According to r2SCAN meta-GGA, tetragonal ScTiRh (space group P4/nmm) has a shear elastic modulus of 60.5 GPa, a Young modulus of 156 GPa, a Poisson's ratio σ of 0.29, a calculated density of 6.33 g cm⁻³, a bulk modulus B of 122 GPa and a universal anisotropy index A^U of 0.12.

At the r²SCAN+rVV10 level, Cmcm BaPdS2(110) on F-43m CdS(110) shows an ideal work of separation (W_sep) of 0.57 J m⁻², a shortest nearest-neighbor distance across the interface of 2.63 angstrom and a dipole potential step across the interface of -1.64 eV.

Measurements on RbSc(SeO3)2 (P63mc) find a = 5.593, c = 12.233 Å (298 K, diffraction). At the AM05 level, hexagonal RbSc(SeO3)2 (space group P63mc) shows a lattice constant a of 5.629 angstrom and a cell length c of 12.669 angstrom.

At the r²SCAN+rVV10 level, Ba2YAlS5 (space group Cmc21) (at 600 K) shows an upper cut-off frequency enclosing 50% of the integrated spectral thermal conductivity κ(ω) of 43 cm^-1 and an upper cut-off frequency enclosing 90% of the integrated spectral thermal conductivity κ(ω) of 146 cm^-1.

According to Boltzmann equation in r²SCAN+rVV10, trigonal MoP2S2 (space group P3m1) (temperature: 300) (remark: relaxed again to a c axis 7% longer than its try's) has an orientation-averaged phonon thermal conductivity at room temperature from r²SCAN Boltzmann transport calculations of 57.75 W m⁻¹ K⁻¹, a smallest principal value of the lattice thermal conductivity tensor at room temperature from r²SCAN with van der Waals interactions of 0.73 W m⁻¹ K⁻¹, a ratio of maximum to minimum directional lattice thermal conductivity at room temperature from the Boltzmann transport equation with the r2SCAN functional of 118.70, a mean relative phonon linewidth at room temperature (dispersion-corrected r2SCAN) of 0.3 % and a coherence fraction κC/(κP + κC) at room temperature from r2SCAN BTE calculations of 0.09 %.

At the r2SCAN meta-GGA level, zircon-type LuAsO4 shows a single-particle level of the hole polaron measured from the VBM of 1.80 eV and a stabilisation energy of the self-trapped hole relative to the delocalised hole of 0.595 eV.

At the HSE06 hybrid DFT level, KNaWBr6 (space group P-31c) shows a theoretical lowest direct bandgap of 1.26 eV.

At the r2SCAN meta-GGA level, orthorhombic Ca2IrPtZn (space group Imm2) shows a 11 component of the elastic stiffness tensor in Voigt notation of 153 GPa, a 12 component of the elastic stiffness tensor in Voigt notation of 49.6 GPa, a 13 component of the elastic stiffness tensor in Voigt notation of 93.2 GPa, a 22 component of the elastic stiffness tensor in Voigt notation of 132 GPa, a 23 component of the elastic stiffness tensor in Voigt notation of 49.7 GPa and a 33 component of the elastic stiffness tensor in Voigt notation of 179 GPa.

According to r²SCAN+SOC, tetragonal SrCoNiGe2 (space group I-4m2) has a magneto-crystalline anisotropy energy density K_MCA of 0.076 MJ/m³ and an E_MAE of 0.042 meV per magnetic atom.

At the r2SCAN meta-GGA level, monoclinic Y8PdGa2 (space group C2/m) shows a per-atom electron population of the occupied Ga(4p) states of 2.6 and a barycentre of the filled part of the Ga 4p band referenced to the Fermi energy of -1.71 eV.

According to r2SCAN meta-GGA, monoclinic Ba2Cu2STeSe (space group Cm) (remark: doubtful) has an average high-frequency dielectric constant of 7.491 and an isotropically averaged refractive index n(λ → ∞) of 2.737.

At the r2SCAN meta-GGA level, tetragonal GdOs2GeSi (space group I4mm) shows a nearest-neighbour Os–Si distance of 2.37 angstrom, a nearest-neighbour Os–Ge distance of 2.46 angstrom and a nearest-neighbour Gd–Os distance of 3.21 angstrom.

According to CAM-B3LYP, tetragonal Bi3O4Br (space group P4/mmm) has a theoretical Eg of 4.82 eV.

In experiments on CdTe (P63mc), the band gap is 1.47 eV (film, UV-Vis absorption). At the GGA-PBEsol level, wurtzite CdTe (+1.5% biaxial strain parallel to (11-20)) shows a theoretical Eg^dir of 0.515 eV.

According to r²SCAN+rVV10, monoclinic Sb2AsSe (space group Cm) (remark: metallic, and in good metals electrons carry most of the heat) has a K/G of 2.79, a longitudinal acoustic velocity of 3.12 km s⁻¹, a transverse speed of sound of 1.54 km s⁻¹, an average sound velocity of 1.73 km s⁻¹, a ΘD of 173 K and a κ_min of 0.39 W m⁻¹ K⁻¹.

According to r²SCAN+U, cubic K4CaMn3F12 (space group Im-3m) has an EFG asymmetry parameter η at the Mn site of 0.00, a magnitude of the Mn quadrupole coupling constant of 15.0 MHz and a frequency of the uppermost Mn NQR line of 4.49 MHz.